First-principles data

formula; symmetry; case; functional; volume [Å³/atom]; observed
triclinic K2FeBr4; P-1; -; r²SCAN+U; 34.2; -
beta-cristobalite silicon dioxide; I-42d; -; optB88-vdW; 14.3; SiO2 (P3221): volume = 12.55 Å³/atom (diffraction)
orthorhombic YIn3N4; Cmmm; -; PBEsol; 13.0; -
monoclinic CaICl2; P2/m; -; r²SCAN+rVV10; 34.0; -
cubic dimagnesium silicide; Fm-3m; uniaxial strain ε = +1.2% along [111]; PET-OMat-S (machine-learned potential); 21.6; unstrained Mg2Si (Fm-3m): volume = 21.34 Å³/atom (diffraction)
rhombohedral Ca2PI; R-3m; biaxial ε_∥ = -0.8%, (11-20) plane; PBEsol; 28.3; unstrained Ca2PI (R-3m): volume = 29.75 Å³/atom (diffraction)
monoclinic Eu2BN2I; C2/m; -; r2SCAN; 23.7; -
trigonal AlBNP; P3m1; uniaxial strain ε = -0.5% along [11-20]; PBEsol; 11.4; -